{"formula": "CsC4O2N2H3S", "sg": "#12", "xc": "r2SCAN meta-GGA", "electrons per atom (filled shells, Cs 5p)": 6.0, "band centre from the valence band top (filled shells, Cs 5p) [eV]": -7.38, "electrons per atom (filled shells, C 2p)": 2.3, "band centre from the valence band top (filled shells, C 2p) [eV]": -6.06, "electrons per atom (filled shells, O 2p)": 4.8, "band centre from the valence band top (filled shells, O 2p) [eV]": -3.54}
{"formula": "AgF5LiPd", "sg": "#15", "xc": "r2SCAN meta-GGA", "energy above hull [meV/atom]": 28, "cohesive energy [eV/atom]": 3.45, "density [g/cm³]": 4.65}
{"formula": "4M-FSeY", "case": "nitrogen substitutional on selenium (N_Se), Wyckoff 2e, fractional coordinates (0.59, 0.25, 0.77), defect formation energy minimized over allowed chemical potentials", "xc": "r²SCAN with HSE06 band edges", "formation energy with Fermi level at valence band top (charge +1) [eV]": 2.06, "formation energy with Fermi level at valence band top (charge 0) [eV]": 2.10, "formation energy with Fermi level at valence band top (charge -1) [eV]": 2.99}
{"formula": "F7ScSr2", "sg": "#14", "xc": "r2SCAN meta-GGA", "highest polar longitudinal frequency [cm-1]": 538}
{"formula": "BiCoGeO5", "sg": "#14", "case": "non-spin-polarized", "xc": "r²SCAN+U+rVV10", "energy of formation [eV per atom]": -1.45}
{"formula": "Al2InSb4Sc", "sg": "#156", "case": "superlattice period 1 + 1", "xc": "r2SCAN meta-GGA", "density of states within about 0.4 eV of the Fermi level [states/eV per atom]": 0.281}
{"formula": "chalcopyrite AgGaSe2", "sg": "I-42d", "case": "at 300 K", "xc": "r2SCAN meta-GGA", "lattice thermal conductivity (a) [W/(m K)]": 0.86, "lattice thermal conductivity (b) [W/(m K)]": 0.86, "lattice thermal conductivity (c) [W/(m K)]": 0.76, "experiment": "thermal conductivity = 1.1 W/(m K) (single crystal, in the basal plane), thermal conductivity = 1 W/(m K) (single crystal, along c)"}
{"formula": "CoO24Sc3W4Y4", "sg": "#1", "xc": "r²SCAN+rVV10", "energy of formation [eV per atom]": -3.09}
{"formula": "GaMg3Sr", "sg": "#11", "xc": "r2SCAN meta-GGA", "bulk modulus [GPa]": 35}
{"formula": "La2O9SiTi2", "sg": "#12", "case": "titanium vacancy (V_Ti), Wyckoff position 4g (0, 0.24, 0), chemical potential limit giving the lowest defect formation energy", "xc": "r²SCAN with HSE06 band edges", "formation energy with Fermi level at valence band top (charge -3) [eV]": 10.67, "formation energy with Fermi level at valence band top (charge -4) [eV]": 12.32}
{"formula": "AgMnTe2", "sg": "#72", "xc": "r²SCAN+rVV10", "net moment [μB per atom]": 1.00}
{"formula": "O6PbSc2Sn", "sg": "#146", "xc": "DFT (PBEsol)", "static permittivity": 23.0}
{"formula": "Mg2SiS4", "sg": "Fd-3m", "xc": "G₀W₀@r²SCAN", "least direct gap by G0W0 from r2SCAN [eV]": 3.04, "excess of the least direct gap over the band gap by G0W0 from r2SCAN [eV]": 0.00}
{"formula": "KO2Sc", "sg": "#166", "case": "hydrogen interstitial (H_i)", "xc": "HSE06 hybrid DFT", "transition level above valence band (+1/-1) [eV]": 3.91, "transition level below conduction band (+1/-1) [eV]": 1.46}
{"formula": "TiRhSi", "sg": "Pnma", "xc": "r2SCAN meta-GGA", "rms displacement along one axis at 0 K (Ti) [Å]": 0.044, "rms displacement along one axis at 0 K (Rh) [Å]": 0.033, "rms displacement along one axis at 0 K (Si) [Å]": 0.046}
{"formula": "sulvanite-type Cu3NbTe4", "xc": "r²SCAN+rVV10", "bulk over shear modulus": 1.51, "longitudinal sound speed [km/s]": 3.34, "transverse sound speed [km/s]": 1.98, "mean sound speed [km/s]": 2.19, "Debye temperature [K]": 221, "minimum lattice thermal conductivity [W/(m K)]": 0.47}
{"formula": "GeAs4Se7", "sg": "P-3m1", "xc": "r²SCAN+rVV10", "remark": "has imaginary modes", "most imaginary phonon frequency [cm-1]": -59, "highest phonon frequency [cm-1]": 251}
{"formula": "Co3Mn", "sg": "#194", "xc": "r2SCAN meta-GGA", "net moment [μB per atom]": 2.19, "experiment": "Co0.75Mn0.25 (alloy, Fm-3m): saturation moment per atom = 0.5 μB (magnetisation)"}
{"formula": "AlP2Zr6", "sg": "#189", "xc": "r2SCAN meta-GGA", "resistivity times mean free path along worst axis [×10⁻¹⁶ Ω m²]": 63.9}
{"formula": "Ni4Pt", "sg": "#87", "xc": "r2SCAN meta-GGA", "electrons per atom (filled shells, Ni 3d)": 8.8, "band centre from the Fermi level (filled shells, Ni 3d) [eV]": -2.24, "electrons per atom (filled shells, Pt 5d)": 9.0, "band centre from the Fermi level (filled shells, Pt 5d) [eV]": -4.15}
{"formula": "CoF4Rb", "sg": "#2", "xc": "r²SCAN+U", "energy of formation [eV per atom]": -2.49}
{"formula": "AlAsSSi", "sg": "#156", "case": "lattice parameters set to AlPSiS values", "xc": "r²SCAN+D3(BJ)", "mean distance to the nearest neighbour [Å]": 2.310, "mean distance from the As site to its 3 nearest neighbours [Å]": 2.336}
{"formula": "CoMnP(2 1 0) slab", "sg": "#62", "case": "P-terminated, with Mn beneath", "xc": "r2SCAN meta-GGA", "moment within spheres of topmost atoms (Mn) [μB]": 3.49}
{"formula": "YCuIn", "sg": "P-62m", "xc": "DFT (PBEsol)", "calculated band gap [eV]": 0.00}